HSE run on CuAcKO3 (C2/m, #12) finished: maximum absolute site-projected moment within Cu spheres = 0.63 μ_B
HSE run on ThCr2NaO8 (I-4m2, #119) finished: maximum absolute site-projected moment within Cr spheres = 0.76 μ_B
HSE run on MnRhGeO6 (P42nm) finished: maximum absolute site-projected moment within Mn spheres = 2.62 μ_B, maximum absolute site-projected moment within Rh spheres = 0.55 μ_B
HSE run on cobalt rhodium oxide (Fd-3m, #227) finished: maximum absolute site-projected moment within Co spheres = 2.52 μ_B; vs measured: ordered moment = 3.11 μB (for Co, at 4 K, by neutron diffraction, on a powder)
HSE run on UIn3Cl7 (Cm, #8) finished: maximum absolute site-projected moment within U spheres = 1.87 μ_B
HSE run on TiCeO3Br (C2/m, #12) finished: maximum absolute site-projected moment within Ce spheres = 0.92 μ_B
HSE run on V4Sc2O9 (P2/c, #13) finished: maximum absolute site-projected moment within V spheres = 1.52 μ_B
HSE run on La2RbBr6 (C2/m, #12) finished: maximum absolute site-projected moment within La spheres = 0.14 μ_B
HSE run on VPbKBr6 (P-31c, #163) finished: maximum absolute site-projected moment within V spheres = 1.85 μ_B
HSE run on IrZrSr2O6 (I4/m, #87) finished: maximum absolute site-projected moment within Ir spheres = 0.51 μ_B
HSE run on La5Si3O13 (P63/m) finished: maximum absolute site-projected moment within La spheres = 0.13 μ_B
HSE run on CrK2Br4 (P4/mmm, #123) finished: maximum absolute site-projected moment within Cr spheres = 3.52 μ_B
HSE run on Rb2CrU3O12 (R-3m) finished: maximum absolute site-projected moment within Cr spheres = 1.68 μ_B
HSE run on CuSr2F8 (C2/m, #12) finished: maximum absolute site-projected moment within F spheres = 0.48 μ_B, maximum absolute site-projected moment within Cu spheres = 0.16 μ_B
HSE run on TbNiSO7H3 (P2_12_12_1, #19) (remark: 4f moments left out) finished: maximum absolute site-projected moment within Ni spheres = 1.72 μ_B
HSE run on CrGaAsO6 (P4_2nm, #102) finished: maximum absolute site-projected moment within Cr spheres = 1.72 μ_B
HSE run on CrSrRbCl6 (P-31c, #163) finished: maximum absolute site-projected moment within Cr spheres = 2.78 μ_B
HSE run on YbNaFr2I6 (Fm-3m, #225) finished: maximum absolute site-projected moment within Yb spheres = 0.96 μ_B
HSE run on Cr3BaRb2F12 (R-3m, #166) finished: maximum absolute site-projected moment within Cr spheres = 2.67 μ_B
HSE run on CrAl18Y9Ca3SiO48 (P1, #1) finished: maximum absolute site-projected moment within Cr spheres = 0.97 μ_B
HSE run on AgMo3O16P3 (P-1, #2) finished: maximum absolute site-projected moment within Mo spheres = 0.41 μ_B
HSE run on CaNiVO9P2 (Pnma, #62) finished: maximum absolute site-projected moment within Ni spheres = 1.72 μ_B, maximum absolute site-projected moment within V spheres = 0.77 μ_B
HSE run on VSr2F6 (P2_1/c, #14) finished: maximum absolute site-projected moment within V spheres = 2.21 μ_B
HSE run on Sr4Fe4O11 (Pnnm) finished: maximum absolute site-projected moment within Fe spheres = 3.69 μ_B, maximum absolute site-projected moment within O spheres = 0.13 μ_B; vs measured: Sr4Fe4O11 (Cmmm): ordered moment = 3.55 μB (for Fe, the largest, as the other Fe site stays paramagnetic)
HSE run on Mn5MgO9F (P1, #1) finished: maximum absolute site-projected moment within Mn spheres = 3.33 μ_B
HSE run on vanadium(IV) oxyfluoride (P2, #3) finished: maximum absolute site-projected moment within V spheres = 0.74 μ_B, maximum absolute site-projected moment within O spheres = 0.12 μ_B
HSE run on V4Ce3SrO16 (P-4m2, #115) finished: maximum absolute site-projected moment within Ce spheres = 0.70 μ_B
HSE run on Ag4Na3F8 (C2/m, #12) finished: maximum absolute site-projected moment within Ag spheres = 0.50 μ_B
HSE run on Ba2MnV2O9H (P2_1/m, #11) finished: maximum absolute site-projected moment within Mn spheres = 3.35 μ_B
HSE run on ZrRh3Ba4O12 (R-3m, #166) finished: maximum absolute site-projected moment within Rh spheres = 0.56 μ_B, maximum absolute site-projected moment within O spheres = 0.12 μ_B
HSE run on TiNiMg30O32 (P4/mmm, #123) finished: maximum absolute site-projected moment within Ni spheres = 0.95 μ_B, maximum absolute site-projected moment within Ti spheres = 0.67 μ_B
HSE run on tavorite lithium iron phosphate hydroxide finished: maximum absolute site-projected moment within Fe spheres = 4.12 μ_B